Simulation summary

Ca2PbS6U (space group R3, rhombohedral) by r2SCAN shifted to the HSE06 gap + SOC → calculated blueshift of the absorption onset from the bandgap 0.10 eV, lowest photon energy with direct absorption coefficient α_dir ≥ 10 μm⁻¹ 2.14 eV, direct-transition absorption coefficient α(589 nm) 8.7 per μm, η_max of an ideal 0.5 μm thick solar cell (direct transitions only) 28.9 %
Ag2GePdSe4 (space group I-4, tetragonal) by r2SCAN+rVV10 → average Bader charge of Ag 0.34 e, average Bader charge of Pd 0.16 e, average Bader charge of Ge 0.94 e, average Bader charge of Se -0.44 e
Rb4KCuO3 (space group Immm) by r2SCAN+rVV10 → magnetic moment per atom 0.00 μ_B/atom
BiCa2O6Rh (space group P21/c, monoclinic) by r2SCAN shifted to the HSE06 gap → refractive index in the long-wavelength limit 2.85, high-frequency dielectric constant 8.13, refractive index at 589 nm 4.23, Δn(λ → ∞) 0.103, birefringence value (Δn) at λ = 589 nm 0.413, lowest photon energy with direct absorption coefficient α_dir ≥ 1 μm⁻¹ 1.56 eV
Al2CaIr2 (space group P4/mbm, tetragonal) by r2SCAN meta-GGA → plasma energy ħω_p 4.79 eV, Fermi velocity v_F (rms) 7.14 ×10⁵ m/s, electrical resistivity times electron MFP 16.0 ×10⁻¹⁶ Ω m², minimum plasma frequency 4.30 eV, maximum plasma frequency 5.02 eV, resistivity–mean free path product along the best axis 15.4 ×10⁻¹⁶ Ω m²
Cd2IKO6 (space group R3, rhombohedral) by r2SCAN meta-GGA → energy above the convex hull 0.0 meV/atom, crystal binding energy relative to isolated atoms 3.15 eV atom⁻¹, density ρ 5.63 g/cc, formation energy E_f calculated with spin–orbit coupling (SOC) -1.013 eV atom⁻¹
BiCl6InTl2 (space group R3, rhombohedral) by r2SCAN+rVV10 → hole effective mass m_h* in the (001) plane 0.88 m_0, c-axis hole mass m_h,c 1.1 m_0
Cr2HfN5Ti2 (space group R3m, rhombohedral) by SevenNet-l3i5 (machine-learned potential) → G_VRH 42.32 GPa, Young's modulus E in the Hill approximation 118.6 GPa, C11 272.3 GPa, C12 174.7 GPa, C13 154.6 GPa, C33 293.4 GPa
stishovite (SiO2) (space group P42/mnm), (110) surface, 8.9 Å film by HSEsol → calculated direct band gap 5.569 eV [expt.: bulk SiO2 (P42/mnm): optical gap = 8.75 eV (single crystal, 290 K, optical absorption threshold)]
strontium nitride chloride (Sr2NCl) (space group R-3m, rhombohedral) by HSE06 hybrid DFT → calculated E_g 2.92 eV
BaRhZn2 (space group R3m, rhombohedral) by r2SCAN meta-GGA → shear modulus μ 18.6 GPa, Young's modulus of elasticity 50.4 GPa, lateral contraction ratio ν 0.35, density ρ 6.52 g/cc, K 55.2 GPa, universal elastic anisotropy index 1.5
Zr3Co3Zn2Hg (space group Amm2), -4.5% biaxial strain in the (001) plane by SevenNet-l3i5 (machine-learned potential) → cell volume per atom 15.9 A^3/atom
B2CdIr5MgNi (space group Cmmm, orthorhombic) by r2SCAN meta-GGA → energy relative to competing phases 31 meV/atom, density of states at the Fermi level 0.34 per eV per atom
Cr3O6V (space group R-3, rhombohedral) by r2SCAN+DMFT at 600 K with no U on the anions, paramagnetic, at long wavelengths → long-wavelength refractive index from DMFT 2.85
GeMg2Pd5Si2 (space group P4/mbm, tetragonal) by r2SCAN meta-GGA → Pd 4d orbital occupancy per atom 9.4, E_F-referenced center of mass of the occupied Pd 4d partial DOS -3.89 eV, Ge 4s orbital occupancy per atom 1.5, E_F-referenced center of mass of the occupied Ge 4s partial DOS -9.03 eV, Ge 4p orbital occupancy per atom 3.0, E_F-referenced center of mass of the occupied Ge 4p partial DOS -3.63 eV
CsNiNp2S4 (space group Cmcm, orthorhombic) by r2SCAN meta-GGA → magnitude of the Ni quadrupole coupling constant 14.0 MHz, highest pure quadrupole resonance frequency of nickel 7.20 MHz